crystal, functional, coefficient of thermal expansion (CTE) in the a direction at 300 K [ppm/K], coefficient of linear thermal expansion (CLTE) parallel to b at 300 K [ppm/K], linear thermal expansion coefficient along the c axis at 300 K [ppm/K], experiment
AlB2-type NbB2, r2SCAN, 3.4, 3.4, 12.3, "linear thermal expansion coefficient 5.51 10⁻⁶/K (polycrystal, in the basal plane, 298 to 1023 K, high-temperature X-ray diffraction), linear thermal expansion coefficient 8.5 10⁻⁶/K (powder, along c, 300 K, high-temperature X-ray diffraction)"